With GGA-PBEsol, we obtain for NiLi$_2$F$_4$ (space group I4/mmm, #139) (compare: mixture) a volume in PBEsol of 9.65 Å³ per atom, a formation energy in PBEsol of -2.368 eV per atom and a largest moment on an atom in PBEsol of 1.52 μB.
With GGA-PBEsol, we obtain for TiGeSe (space group P4/nmm, #129) (compare: mixture) a volume in PBEsol of 16.55 Å³ per atom and a formation energy in PBEsol of -0.869 eV per atom.
Calculations on HgTlF$_3$ (space group Pm-3m, #221) (compare: mixture) with GGA-PBEsol yield a volume in PBEsol of 18.41 Å³ per atom and a formation energy in PBEsol of -1.488 eV per atom.
Calculations on TiGeSb (space group Pnma, #62) (compare: structure) with GGA-PBEsol yield a volume in PBEsol of 18.47 Å³ per atom and a formation energy in PBEsol of -0.470 eV per atom. In experiments on TiGeSb (P4/nmm), the volume is 18.76 Å³/atom (295 K, diffraction).